Simulation summary

Co-Ir compound CoIr3 (#139) | DFT-r2SCAN | cell volume per atom 13.6 Å³ per atom
Rh-Pd-Zn-In compound RhPdZnIn (#216) | DFT-r2SCAN | cell volume per atom 15.3 Å³ per atom
potassium selenide K2Se5 (#12) | DFT-PBEsol | cell volume per atom 27.7 Å³ per atom
Pd8SbAs2 (C2/m) | DFT-r2SCAN | cell volume per atom 16.2 Å³ per atom
K2Ti(O2)F4·H2O (P21/c) | DFT-r2SCAN | cell volume per atom 13.0 Å³ per atom [experiment: volume = 13.24 Å³/atom (diffraction)]
SrAgIn2 (Cmcm) | DFT-r2SCAN | cell volume per atom 26.0 Å³ per atom
ZrPd (Cmcm) | vdW-DF2 | cell volume per atom 20.7 Å³ per atom
Mg-Cu-Ga compound Mg4CuGa (#97), (100) in-plane biaxial strain of -3% | r2SCAN+SOC | cell volume per atom 18.5 Å³ per atom